crystal  space group  case  experiment  theory  remark  result
crystalline Mo3TaN4 on a hafnium oxide substrate, with 2 interfacial O atoms per nm²  -  -  -  r²SCAN with HSE06 band edges  a learned potential made the glass; doubtful  hole barrier 3.907 eV
NaAl(PO4)F  C2/c  -  volume 10.22 Å³/atom (diffraction)  r²SCAN  -  volume 10 Å³ per atom
NdCrTeO6  P-31c  -  -  r²SCAN+U  -  sizes of spin moments without 4f moments (with spin-orbit coupling, Cr) 2.43 μB
Sr2HgO2Cl2  C2/m  +1% biaxial strain in the (001) plane, other dimensions held  -  HSE06+BSE  -  binding energy of the lowest direct exciton 1.407 eV; energy of the lowest bright exciton 4.545 eV; refractive index at 589 nm with excitons 1.966
La5Ti4O15  P21/c  -  -  r²SCAN+U  -  energy above hull 43 meV/atom; density 6.32 g/cm³
K9O2Br3F  P-3m1  -  -  r²SCAN+rVV10  -  permittivity at 633 nm (ε1) 1.3; permittivity at 633 nm (ε2) 0.08
C10H4Cl2N2S  P-1  -  -  r²SCAN+rVV10  -  elastic constant (C24) -1.6 GPa; elastic constant (C25) -1.1 GPa; elastic constant (C26) -0.4 GPa; elastic constant (C34) 0.9 GPa; elastic constant (C35) -2.3 GPa; elastic constant (C36) 0.3 GPa
CdC6O4Cl2·3H2O  C2/c  -  -  r²SCAN + spin-orbit coupling  The undoped crystal's own electrons and holes change the coefficient by 10 μV/K or more up to 10¹⁸ per cm³ at 900 K, and the second set's often at heavier doping and lower temperature too. Those values hang on the gap, and on giving electrons and holes the same relaxation time. r2SCAN usually makes a gap too narrow. HSE06 gives these bands a gap of 2.11 eV; The holes are so heavy that they may hop rather than move in bands, which the calculation assumes  undoped conductivity over relaxation time (900 K) 0.0015 ×10¹⁸ per Ω m s
Pm-3m NdHg(111) on R-3c RhF3(01-12)  -  -  -  r²SCAN+rVV10 with HSE06 band edges  this method failed a lab check: a barrier's change between two metals on one substrate; 4f levels left out  electron barrier 2.01 eV; hole barrier 1.19 eV
Cs4AgBi  C2/c  -  -  r²SCAN  -  electrons per atom (filled shells, Bi 6p) 4.7; band centre from the valence band top (filled shells, Bi 6p) -0.53 eV
FePt2Ga  I4/mmm  (100) face, 5.8 Å thick film  -  r²SCAN  doubtful: the run may have ended in a false, metastable or unconverged electronic or spin state  spin polarisation near the Fermi level -53.79 %; largest spin moment on one atom 3.483 μB
SrMg2Au2Sn2  R-3m  -  -  r²SCAN  -  states at Fermi level with spin-orbit coupling 0.23 per eV per atom
RbAg2TaS4  Ama2  -  -  r²SCAN+rVV10  -  calculated band gap 2.4 eV
I-42m Cu2HgGeS4(110) on Fd-3m La2Zr2O7(110)  -  -  -  r²SCAN+rVV10  -  work of separation 0.496 J/m²; shortest distance across 1.87 Å; interface dipole 1.69 eV
Cu2ZnSiTeSe3  Cm  Pd_Cu  -  the study of a defect (r²SCAN, against HSE06's band edges)  -  defect's formation energy in mid-gap, under the growth that favours it 1.60 eV
C4Br4S3  P-1  -  -  HSE06+D3(BJ)  doubtful  hole mass (harmonic mean over directions) 2.711 m_e